According to PBEsol, CaF2 (space group Fm-3m) (at 8 GPa) has a calculated energy gap of 7.7 eV. In the lab, CaF2 (Fm-3m) at ambient pressure shows a band gap of 12.0 eV.

At the HSE06@PBE level, sodium chloride shows a calculated lowest direct band-gap energy E_dir of 6.494 eV. When it is measured, the band gap is 8.6 eV (NaCl structure).

According to r²SCAN, h-indium manganite (space group P6_3cm, #185) has a largest site-resolved magnetic moment of 3.17 μB and a ferromagnetic stabilization energy relative to the lowest competing magnetic order of -72 meV per magnetic atom. Measurements on it find an ordered moment of 3.25 μB (hexagonal manganite, for Mn, 1.5 K, neutron powder diffraction).

According to PBEsol, ZrRuSi (space group F-43m) has a DOS within ~0.2 eV of EF of 1.464 states/eV per atom, a Fermi velocity averaged over the Fermi surface of 2.774 10⁵ m/s, a Drude plasma energy ħω_p averaged over directions of 4.658 eV and a directionally averaged resistivity–mean free path product of 7.550 10⁻¹⁶ Ω m².

According to r2SCAN+rVV10, Li3TlCl6 (space group C2, #5) has a formation enthalpy of -1.6 eV atom⁻¹.

At the vdW-DF3-opt2 level, CaPtO3 (space group Cmcm) shows a calculated density of 8.22 g/cm^3 and an energy relative to competing phases of -25 meV atom⁻¹.

At the DD-r2SCANH with spin-orbit coupling level, RbCuSe (space group Cmcm, #63) shows a calculated energy gap of 3.4 eV.

According to r²SCAN, RbZn4SbAs2 (space group R-3m, #166) has a calculated density of 5.33 g/cm^3, an energy relative to competing phases of 20 meV atom⁻¹ and a cohesive energy per atom of 2.19 eV atom⁻¹.

At the r²SCAN level, SrNbN2 (space group R-3m, #166) shows a net spin moment of 0.0 μ_B/atom.

According to G₀W₀@r2SCAN, NaCaSb (space group F-43m, #216) has a lowest direct QP gap from one-shot GW starting from r2SCAN of 2.91 eV and a lowest direct bandgap relative to the fundamental bandgap (one-shot GW from r2SCAN) of 0.17 eV.

According to r2SCANh, Mg2PdH4 (space group I-42m, #121) has a net spin moment of 0.0 μ_B/atom.

At the PBE level, ScFe6Ge4As2 (space group P6/mmm, #191) shows a calculated density of 7.46 g/cm^3, an energy relative to competing phases of 84 meV atom⁻¹, a cohesive energy per atom of 4.44 eV atom⁻¹ and a DOS at the Fermi level of 0.63 per eV per atom.

At the r2SCAN+rVV10 level, AgZn (space group Fd-3m) shows a DOS within ~0.2 eV of EF of 0.236 states/eV per atom and a Fermi velocity averaged over the Fermi surface of 14.77 10⁵ m/s.

At the r2SCAN+rVV10 level, manganese sulfide (space group P4/nmm, #129) shows a volume of 20 Å³ per atom. When MnS (F-43m) is measured, the volume is 21.95 Å³/atom (diffraction).

According to r²SCAN, Re3Fe (space group P6_3/mmc, #194) has a net spin moment of 0.4 μ_B/atom.

According to rigid-ion Morse (force field), titanium orthosilicate (space group Cmmm, #65) (+1.5% biaxial strain in the (010) plane, other dimensions held) has a lowest optical-branch frequency at the BZ center (negative for an imaginary mode) of -124.7 1/cm.